gallium(II) bromide (C2/m, monoclinic), at 1.5 GPa by LDA → volume 27.2 Å^3/atom
yttrium oxytelluride (I4/mmm, tetragonal) by PBEsol → volume 18.6 Å^3/atom
Cd2Hg3Te5 (R3m, rhombohedral) by HISS → volume 34.6 Å^3/atom
Ge2SiO6 (Pbcn, orthorhombic) by HSE06 → volume 8.6 Å^3/atom
Y0.667Sc5.333WO12 (R-3, rhombohedral), random substitutional alloy by r2SCAN → volume 11.6 Å^3/atom
Zr2CuAs4 (P-4m2), -1.5% biaxial strain in the (001) plane by PBEsol → volume 17.8 Å^3/atom
Mg2La2Li2Si3Ge (C2, monoclinic) by HISS → volume 20.7 Å^3/atom
RuCu3Al3 (R3m, rhombohedral), -1% uniaxial strain along [11-20] by PBEsol → volume 13.2 Å^3/atom
Ti5Mo4Al (P4/mmm) by r²SCAN+SOC → volume 15.9 Å^3/atom
LuTaGe4 (Amm2) by PBEsol (remark: doubtful: it relaxed to a cell whose proportions differ from the given one's by over 8%) → volume 17.6 Å^3/atom
brucite magnesium dihydroxide (P-3m1, trigonal) by optB88-vdW → volume 8.2 Å^3/atom [lab value: volume 8.15 Å³/atom (diffraction)]
Zr5Co (Cmmm) by PET-OMat-S (machine-learned potential) → volume 20.9 Å^3/atom
K3Sm3ThSe8 (R-3m, rhombohedral) by r²SCAN+rVV10 → volume 31.8 Å^3/atom
Y3P2Te (P-3m1, trigonal) by r²SCAN+rVV10 → volume 24.6 Å^3/atom
RhPt5 (C2/m, monoclinic), +1.2% uniaxial strain along [100] by r2SCAN → volume 15.1 Å^3/atom
Y2Mo2Ge2C (C2/m, monoclinic) by r2SCAN → volume 18.1 Å^3/atom
Cu3Mn3O8 (P43212, tetragonal) by r²SCAN+U → volume 10.2 Å^3/atom
SnH3Cl (Cmc21, orthorhombic), at 4 GPa by vdW-DF-cx → volume 14.3 Å^3/atom
GaAl3P2Sb2 (Cm, monoclinic) by r2SCAN → volume 24.5 Å^3/atom
GeTaSe4 (P21) by r²SCAN+rVV10 → volume 23.1 Å^3/atom
Sr4Ru2O9 (P321, trigonal) by r2SCAN → volume 14.5 Å^3/atom
CdZn3Se2Te2 (Cm, monoclinic), +3.6% biaxial strain in the (001) plane by PET-MAD-S 1.6+D3(BJ) (machine-learned potential) → volume 27.5 Å^3/atom
Mn3Ru3GaGe (P-6m2, hexagonal) by r2SCAN → volume 14.0 Å^3/atom
NaPO2F2 (P-1, triclinic) by r2SCAN → volume 14.3 Å^3/atom